Calculated properties

Q: What does HSE03 give for YScAl2N4 (space group P4mm)?
A: The calculated minimum direct band gap is 1.053 eV.

Q: What does revPBE give for TaSiC2 (space group P-4m2) (remark: doubtful: it includes the strain energy of another functional's geometry)?
A: The ΔH_f is 0.01 eV/atom.

Task: estimate the r²SCAN result for TaNbO2I4 (space group Cm).
Answer: electronic dielectric constant 6.87

Task: estimate the HSE06@PBE result for SrPbF4 (space group R-3m) (+2% biaxial strain in the (0001) plane).
Answer: calculated minimum direct band gap 6.327 eV

Task: estimate the r²SCAN result for PbGeTe2 (space group R3m).
Answer: electronic dielectric constant 30.69

Q: What does r2SCAN+U+rVV10 give for Li3Mn2FeO6 (space group C2/m)?
A: The maximum on-site magnetic moment is 3.91 Bohr magnetons, the μ_0M_s is 0.00 T and the energy gain of the FM state over the most stable alternative spin configuration is -68 meV per magnetic atom.

Task: estimate the HSE06@PBE result for CaCdC2O6 (space group R-3).
Answer: calculated band gap 5.51 eV

Q: What does BLYP give for fluorite-type tin dioxide?
A: The atomic volume is 11.7 A^3/atom.
In the lab, SnO2 (P42/mnm) shows a volume of 11.91 Å³/atom (diffraction).

Task: estimate the HSE06 result for Cu2GaAlSe4 (space group I-42m).
Answer: calculated minimum vertical gap between the valence and conduction bands 1.42 eV

Task: estimate the r2SCAN+rVV10 result for KLi5Se3 (space group P3m1) (remark: without LO-TO splitting).
Answer: top zone-centre optical mode 429 cm^-1

Task: estimate the r²SCAN result for Ca2CdWO6 (space group P2_1/c).
Answer: ΔH_f -2.64 eV/atom

Q: What does r2SCAN+U give for K2MnBr2F4 (space group C2/m)?
A: The calculated minimum vertical gap between the valence and conduction bands is 1.54 eV.

Task: estimate the r2SCAN+rVV10 result for PtC6Bi2 (space group R-3m).
Answer: atomic volume 16.5 A^3/atom

Task: estimate the r²SCAN result for Ni2Ru(CN)6 (space group P-31m).
Answer: crystallographic density D_x 3.21 g/cm³, energy relative to the most stable decomposition products 243 meV per atom and cohesion energy 5.76 eV/atom

Q: What does r2SCAN+rVV10 give for (NH4)2(Br3)Br (space group P222_1)?
A: The magnetic moment per atom is 0.00 μ_B/atom.

Task: estimate the r²SCAN result for TiGe2O6 (space group P42/mnm) (temperature: 300, grain: 20).
Answer: maximum directional lattice thermal conductivity at 300 K from the Boltzmann transport equation with r2SCAN 19.83 W/(m·K), direction-averaged phonon thermal conductivity of the isotopically pure crystal at 300 K from the Boltzmann transport equation with r2SCAN 17.65 W/(m·K), Γ_4ph/Γ_total of heat-carrying phonons at 300 K (r2SCAN, BTE) 4 % and κ-weighted median phonon MFP (r2SCAN, BTE, 300 K) 48.1 nm

Task: estimate the r²SCAN result for Li2TiWO6 (space group R3).
Answer: atomic volume 10.0 A^3/atom

Task: estimate the r²SCAN result for LiSrN2 (space group Amm2) (remark: the magnetic order is undecided).
Answer: maximum on-site magnetic moment 0.18 Bohr magnetons, μ_0M_s 0.00 T, abs((N_↑ − N_↓)/(N_↑ + N_↓)) at E_F 0.0 % and energy gain of the FM state over the most stable alternative spin configuration -1 meV per magnetic atom

Q: What does HSE06 give for molybdenum disulfide (space group P-6m2)?
A: The calculated minimum vertical gap between the valence and conduction bands is 2.13 eV.

Task: estimate the LDA result for YGaN2 (space group P3m1).
Answer: lowest Γ-point phonon frequency excluding acoustic modes (imaginary reported as negative) 120.0 cm^-1

Q: What does PBE give for Au on Pd(100) (strain +2%, substrate temperature 280 K, deposition rate 0.001 ML/s)?
A: The intralayer diffusion barrier is 0.633 eV and the activation energy for step descent is 0.529 eV.

Q: What does r2SCAN with spin-orbit coupling give for Na2HgI4 (space group P-4m2)?
A: The fraction of the CBM spin texture along a single axis (r2SCAN) is 50 %, the r2SCAN spin splitting at the conduction band minimum is 21 meV, the r²SCAN spin-splitting energy ΔE at the VBM is 1 meV, the r2SCAN k-linear spin-splitting coefficient at the CBM is 0.45 eV Å and the r2SCAN k-linear spin-splitting coefficient at the VBM is 0.05 eV Å.

Q: What does HSE06 give for cadmium iodate (space group Pca2_1)?
A: The calculated band gap is 4.72 eV.

Q: What does PBEsol+DMFT at 600 K, paramagnetic give for TiHCl2 (space group C2/m) (double counting: following, kelvin: 600)?
A: The E_g (DMFT, paramagnetic) is 0.0 eV, the largest long-lived local moment along one axis in paramagnetic DMFT is 1.0 Bohr magnetons and the max. local √⟨m_z²⟩ (DMFT) is 1.49 Bohr magnetons.